First-principles data

Ba<sub>2</sub>CaAu<sub>4</sub>Ga<sub>3</sub> (space group P-4m2) by DFT-r2SCAN → absorption of a small sphere in water (400 to 700 nm) 25 μm²/μm³, absorption of a small sphere in water (700 to 1350 nm) 5.9 μm²/μm³
Ca<sub>2</sub>MgIr<sub>4</sub>Sn<sub>3</sub> (space group P-4m2) by DFT-r2SCAN → volume 20.9 Å³/atom
ordered Cd<sub>0.25</sub>Hg<sub>0.25</sub>Zn<sub>0.5</sub>Se (space group R3m) by PET-MAD-S 1.6+D3(BJ) (machine-learned potential) → lowest optical phonon at the zone centre (negative if imaginary) 21.86 cm⁻¹, mean lattice thermal conductivity at 300 K 1.061 W/(m K), lattice thermal conductivity across the c axis at 300 K 1.418 W/(m K), lattice thermal conductivity along the c axis at 300 K 0.348 W/(m K), mean lattice thermal conductivity at 300 K with a single isotope of each element 1.085 W/(m K)
Mn3B (space group Pnma), double counting: fixed, bands: r2scan, kelvin: 600 by r2SCAN+DMFT at 600 K with a fixed double counting → magnetic ions' share of the states at the poorer edge of the gap by DMFT, taken as 0 if there is no gap or a wide band sets it 0.00 %
Co<sub>6</sub>ZnGa<sub>5</sub> (space group Cmmm) by DFT-r2SCAN → shear modulus 96.7 GPa, Young's modulus 243 GPa, Poisson ratio 0.26, density 9.11 g/cm³, hydrostatic bulk modulus 165 GPa, universal anisotropy index 0.59
MnFeI<sub>4</sub> (space group P-42c) by r2SCAN+U+rVV10 → other spins edge below the valence band top 0.40 eV, other spins edge above the conduction band bottom 0.68 eV
CaMoO<sub>4</sub> (calcium molybdate) (space group C2/m), hole carriers by r2SCAN + spin-orbit coupling (remark: The holes are so heavy that they may hop rather than move in bands, which the calculation assumes) → Seebeck coefficient at 900 K (doping 1e+18 per cm³) 879 μV/K, Seebeck coefficient at 900 K (doping 1e+19 per cm³) 681 μV/K, Seebeck coefficient at 900 K (doping 1e+20 per cm³) 483 μV/K, Seebeck coefficient at 900 K (doping 1e+21 per cm³) 285 μV/K
ordered In<sub>0.5</sub>Ga<sub>1.5</sub>Se<sub>3</sub> (space group P1) by r2SCAN+rVV10 → computed band gap 1.47 eV
LaLuCu<sub>2</sub>O<sub>4</sub> (space group P-3m1) by DFT-PBEsol → lowest optical phonon at the zone centre (negative if imaginary) 24.31 cm⁻¹
ordered Al<sub>0.75</sub>Ga<sub>0.25</sub>P<sub>0.75</sub>As<sub>0.25</sub> (space group Pmm2) by DFT-r2SCAN → static dielectric constant 10.2
TiZnIn2 (space group P4/mmm), Li substituting for Zn, 1 in 8 by DFT (LDA) → density of states within about 0.4 eV of the Fermi level 0.420 states/eV per atom
hexagonal cadmium telluride by PET-OMAD-S (machine-learned potential) → volume 34.3 Å³/atom; vs measured: CdTe (F-43m): volume = 34.01 Å³/atom (diffraction)
GaP(100) with a LiOH(001) overlayer by r2SCAN+rVV10 with HSE06 band edges → valence offset (film less substrate) -3.65 eV, conduction offset (film less substrate) 0.321 eV
MgTi<sub>2</sub>MnIr<sub>2</sub>Al<sub>2</sub> (space group P-4m2) by DFT-r2SCAN → highest NQR line (Al) 0.336 MHz
MgAl<sub>2</sub>B<sub>28</sub> (space group P1) by DFT-r2SCAN → mean electron effective mass 0.89 m_e
beta-gallium(III) oxide (space group C2/m), Al–Li defect pair (Al<sub>Ga</sub>–Li<sub>Ga</sub>) by PBE0 → transition level above valence band (+1/0) 1.51 eV, transition level above valence band (0/-1) 1.72 eV, transition level above valence band (-1/-2) 1.96 eV
AgCd<sub>2</sub>AlSe<sub>4</sub> (space group I-42m) by r2SCAN+rVV10 → highest phonon frequency 371 cm-1, highest longitudinal phonon frequency at gamma 371 cm-1, mean phonon frequency 148 cm-1, Debye temperature of the mean phonon frequency 284 K, widest phonon gap 124 cm-1, zero point energy 27.5 meV/atom
Zn<sub>4</sub>P<sub>6</sub>ON<sub>12</sub> (space group I-43m) by r2SCAN+rVV10 → shear modulus 90 GPa, Young's modulus 230 GPa
La<sub>3</sub>Rh<sub>2</sub> (space group R-3) by DFT-r2SCAN → bulk modulus 56 GPa
ScAg in contact with 6H-SiC(000-1) by DFT-r2SCAN → interface energy 0.96 J/m²
In2Ga2Hf5O16 (space group C2/m) by DFT-r2SCAN → shear modulus 77 GPa, Young's modulus 202 GPa
C<sub>2</sub>H<sub>2</sub>Cu<sub>3</sub>I<sub>2</sub>N<sub>3</sub> (space group P2/c) by r2SCAN + spin-orbit coupling → r2SCAN gap with the coupling 2.52 eV
K2ZnGeTe4 (space group I-42m) by r2SCAN+rVV10 shifted to the HSE06 gap → refractive index at long wavelengths 2.72, electronic permittivity 7.37, refractive index at 589 nm 3.38, birefringence at long wavelengths 0.353, birefringence at 589 nm 0.514, onset of direct absorption at 1 per μm 1.87 eV
La<sub>2</sub>Hf<sub>2</sub>O<sub>5</sub>S<sub>2</sub> (space group I4/mmm) by r2SCAN with independent particles and HSE06's gap, at long wavelengths → long-wave birefringence by independent particles 0.014, long-wave refractive index by independent particles 2.18